DFT results

At the r2SCAN level, Zn3BaAs3 (space group Pm-3n, cubic) shows a bulk modulus B of 59 GPa. At the HSE06 level, Bi2GeO5 (space group Pnma, orthorhombic) shows an electronic part of the relative permittivity (εel) of 4.53, a refractive index of 2.13, a birefringence of 0.178, a sub-gap reflectivity R of 0.130 and an electronic polarizability of 15.5 Å³ per formula unit. According to r2SCAN, Hf-site Lu next to Hf-site Si in monoclinic hafnium oxide (remark: some electrons of Lu_Hf–Si_Hf(-3) may be the host's own; some electrons of Si_Hf(-2) may be the host's own) has an E_bind ((Lu_Hf-Si_Hf)^{-3} formed from Lu_Hf^{-1} + Si_Hf^{-2}, positive means attraction) of -0.17 eV. At the PET-MAD-S 1.6 (machine-learned potential) level, Sn4Ir4MgLi (space group Pmm2, orthorhombic) (biaxial ε∥ = +0.75%, (001) plane) shows an energy relative to the unstrained structure of 1.236 meV/atom and an average in-plane stress (σxx + σyy)/2 (tensile > 0) of 1.387 GPa. According to HSE06, C14H12CuN8S2 (space group C2/c, monoclinic) has a computed smallest direct gap of 3.25 eV. According to r2SCAN, GaZnIrSr (space group R3m, rhombohedral) has a bulk resistivity times mean free path along the axis where the product is largest of 41.7 ×10⁻¹⁶ Ω m². When Pd2B (Pnnm) is measured, the volume is 12.47 Å³/atom (diffraction). According to r2SCAN, Pd2B (space group Pbcn) has a volume per atom of 12.7 A^3/atom. According to r2SCAN, Cr5VGe2 (space group P-4m2, tetragonal) has a ⟨q_Bader⟩(V) of 0.75 e, a ⟨q_Bader⟩(Cr) of 0.25 e and a ⟨q_Bader⟩(Ge) of -1.00 e. At the r2SCAN level, GaAgCa6 (space group I4/mmm, tetragonal) shows a ⟨q_Bader⟩(Ca) of 0.69 e, a ⟨q_Bader⟩(Ag) of -1.97 e and a ⟨q_Bader⟩(Ga) of -2.19 e. At the r2SCAN + SOC level, holes in chalcopyrite In0.5Ga0.5P shows a maximum PF/τ at room temperature of 14 ×10¹⁰ W/(m K² s), a maximum PF/τ at 600 K of 41 ×10¹⁰ W/(m K² s) and a maximum PF/τ at 900 K of 75 ×10¹⁰ W/(m K² s). According to r2SCAN, Mo3TiK2O12 (space group R-3m, rhombohedral) has an enthalpy of formation of -2.32 eV per atom. At the r2SCAN level, a neutral vacant Cd site (site 4 of 4) in ordered CdS0.75Se0.25 (space group Pm, monoclinic) (pure-element reservoirs, 32-atom supercell) shows a formation energy E_f of 4.45 eV. According to r2SCAN on a learned potential's paths, migration of the Cu vacancy in Cu3Ni (space group Pm-3m, cubic) (path: the easiest) has a migration barrier of 0.82 eV. At the r2SCAN + SOC level, holes in lanthanum tantalate (LaTaO4) (space group Cmc2_1, orthorhombic) shows a Seebeck coefficient α for a doping density of 1e+18/cm³ at room temperature of 750 μV K⁻¹, a Seebeck coefficient α for a doping density of 1e+19/cm³ at room temperature of 551 μV K⁻¹, a Seebeck coefficient α for a doping density of 1e+20/cm³ at room temperature of 353 μV K⁻¹ and a Seebeck coefficient α for a doping density of 1e+21/cm³ at room temperature of 155 μV K⁻¹. According to r2SCAN, K2Mg(H2P2O7)2·2H2O (space group P-1, triclinic) has an electronic part of the relative permittivity (εel) of 2.24, a lattice contribution to the static dielectric constant of 3.26, a refractive index of 1.50, a birefringence of 0.043, a sub-gap reflectivity R of 0.039 and an electronic polarizability of 24.9 Å³ per formula unit. At the r2SCAN level, RhFe3Y2 (space group P6_3/mmc, hexagonal) shows an electronic density of states at the Fermi level N(EF) of 0.62 per eV per atom. According to r2SCAN+rVV10, Pb2RbCs2Cl7 (space group I4/mmm, tetragonal) has a volume per atom of 36.6 A^3/atom. At the r2SCAN+rVV10 level, Al2O3-SiO2-TeO2 glass (molar ratio 11.7:11.2:77.1) (remark: a learned potential made the glass; this method failed its lab check; its conductivities tend to be low) shows a thermal conductivity (Allen-Feldman, 600 K) of 0.626 W/(m K). At the r2SCAN level, Pd3FeAs2 (space group C2/m, monoclinic) shows a net spin moment of 0.00 Bohr magnetons per atom. According to r2SCAN+rVV10, La8Si3Te4S (space group R-3m, rhombohedral) has a mean Bader atomic volume of lanthanum of 24.2 Å^3, a mean Bader atomic volume of silicon of 36.8 Å^3, a mean Bader atomic volume of tellurium of 42.6 Å^3 and a mean Bader atomic volume of sulfur of 31.5 Å^3. According to r2SCAN, Zr3Y4O12 (space group P-1, triclinic) has an enthalpy of formation of -3.84 eV per atom. At the PBEsol level, ordered Ga0.25In0.75As (space group P2/m, monoclinic) (pressure: 1.5 GPa) shows a wavenumber of the lowest-lying optical phonon at the Brillouin zone centre (negative if imaginary) of 26.69 cm^-1. At the r2SCAN level, Mn2Nb4Si5 (space group Ibam, orthorhombic) shows an electronic density of states at the Fermi level N(EF) of 0.41 per eV per atom. According to vdW-DF2, ordered Zr0.5Hf0.5O2 (space group I4_1/a, tetragonal) has an enthalpy of formation of -3.84 eV per atom.